Computed values

| formula | space group | case | method | result | experiment |
|---|---|---|---|---|---|
| Ba2CuIO2 | R-3m | - | GGA-PBEsol | minimum optical phonon frequency ω_min at the Γ point (imaginary modes negative) 43.85 cm-1; average high-frequency dielectric constant 4.210; average linear CTE at 300 K 11.64 10⁻⁶/K; overall Grueneisen parameter (T = 300 K) 1.090; Cp (300 K) 136.62 J/(mol K); entropy at 298.15 K 222.90 J/(mol K) | - |
| FeTi | Pm-3m | - | GGA-PBEsol | average linear CTE at 300 K 7.356 10⁻⁶/K; overall Grueneisen parameter (T = 300 K) 1.533; Cp (300 K) 45.50 J/(mol K); entropy at 298.15 K 48.28 J/(mol K) | heat capacity = 46.75 J/(mol K) (298 K), standard entropy = 52.7 J/(mol K) (cubic, 298 K) |
| CaLi2Mg3 | P6/mmm | element: Ca | PET-MAD, harmonic (on a structure that the potential relaxed and DFT didn't) | upper-to-lower edge frequency ratio of the lowest phonon band gap (machine-learning potential, 1 if no gap) 1.2; zero-point energy from a machine-learned potential 35.5 meV per atom; MLIP vibrational entropy S_vib at 298 K 189.0 J/(mol K); MLIP harmonic CV(298 K) 137.4 J/(mol K); average vibrational frequency of Ca from a machine-learning potential 106 cm-1; √⟨u²⟩ per Cartesian direction for Ca at T = 298 K (machine-learned force field) 0.148 Å | - |
| 3R-CuO2Sc | - | - | GGA-PBEsol | minimum optical phonon frequency ω_min at the Γ point (imaginary modes negative) 134.7 cm-1; average linear CTE at 300 K 3.011 10⁻⁶/K; in-plane (⊥ c) coefficient of linear thermal expansion at 300 K 5.890 10⁻⁶/K; c-axis coefficient of thermal expansion (CTE) at 300 K -2.748 10⁻⁶/K; overall Grueneisen parameter (T = 300 K) 0.489; Cp (300 K) 78.80 J/(mol K) | - |
| face-centered cubic Al | - | - | GGA-PBEsol | average linear CTE at 300 K 19.82 10⁻⁶/K; overall Grueneisen parameter (T = 300 K) 2.055; Cp (300 K) 23.91 J/(mol K); entropy at 298.15 K 27.00 J/(mol K) | linear thermal expansion coefficient = 23.9 10⁻⁶/K (face-centered cubic), Grüneisen parameter = 2.17 (298 K, from thermal expansion data), heat capacity = 24.3 J/(mol K) (fcc, 298 K), standard entropy = 28.3 J/(mol K) (298.15 K, evaluated compilation) |
| BaSn2 | P-3m1 | - | PBEsol, quasi-harmonic to first order, at constant pressure, with the electrons' part, if any | constant-pressure heat capacity at 300 K calculated with PBEsol 75.0 J/(mol K) | - |
| AlB2-type B2Sc | - | - | PET-OMAD-S (machine-learned potential) | average linear CTE at 300 K 5.448 10⁻⁶/K; overall Grueneisen parameter (T = 300 K) 1.038; Cp (300 K) 49.35 J/(mol K); entropy at 298.15 K 34.32 J/(mol K) | linear thermal expansion coefficient = 7.1 10⁻⁶/K (293 to 873 K, average over directions) |
| CaTiN2 | Pmmn | - | a learned potential, harmonic, at constant volume, on a structure that the potential relaxed and DFT didn't | MLIP harmonic CV(298 K) 74.8 J/(mol K) | - |
| AlBNSb | R3m | - | GGA-PBEsol | entropy at 298.15 K 72.04 J/(mol K) | - |
| Ca5La4Pd6 | R3 | - | PET-OMat, quasi-harmonic to first order, at constant pressure, on a structure that the potential relaxed and DFT didn't | heat capacity at constant pressure at 300 K by a learned potential 374 J/(mol K) | - |
| KCuCdS2 | I-4m2 | element: Cu | a learned potential, harmonic, on a structure that the potential relaxed and DFT didn't | upper-to-lower edge frequency ratio of the lowest phonon band gap (machine-learning potential, 1 if no gap) 1.12; zero-point energy from a machine-learned potential 26.2 meV per atom; MLIP vibrational entropy S_vib at 298 K 202.0 J/(mol K); average vibrational frequency of Cu from a machine-learning potential 72 cm-1; √⟨u²⟩ per Cartesian direction for Cu at T = 298 K (machine-learned force field) 0.211 Å | - |
| ClCs | R-3m | - | GGA-PBEsol | average linear CTE at 300 K 49.26 10⁻⁶/K; overall Grueneisen parameter (T = 300 K) 2.283; Cp (300 K) 54.14 J/(mol K); entropy at 298.15 K 101.84 J/(mol K) | ClCs (ClCs structure, Pm-3m): Grüneisen parameter = 2.06 (high-temperature limit); ClCs (Pm-3m): linear thermal expansion coefficient = 49.7 10⁻⁶/K (298 K), heat capacity = 52.6 J/(mol K) (298 K), standard entropy = 101 J/(mol K) (298.15 K, evaluated compilation) |
| CaP5Zr4 | I4/m | - | a learned potential, quasi-harmonic to first order, at constant pressure, on a structure that the potential relaxed and DFT didn't | heat capacity at constant pressure at 300 K by a learned potential 224 J/(mol K) | - |
| Sc2CF2 | R-3m | - | a learned potential, quasi-harmonic to first order, at constant pressure, on a structure that the potential relaxed and DFT didn't | heat capacity at constant pressure at 300 K by a learned potential 100.0 J/(mol K) | - |
| CFLaY | P-3m1 | - | r2SCAN+rVV10, harmonic, at constant volume | harmonic heat capacity CV at 298 K (r2SCAN) 87.6 J/(mol K) | - |
| HfZnAl2 | P4/mmm | - | r2SCAN, harmonic | r2SCAN ratio of the top to the bottom of the first phonon gap (1 if gapless) 1; zero-point energy (r2SCAN) 38.2 meV per atom; S_vib(298 K, r2SCAN) 114.4 J/(mol K) | - |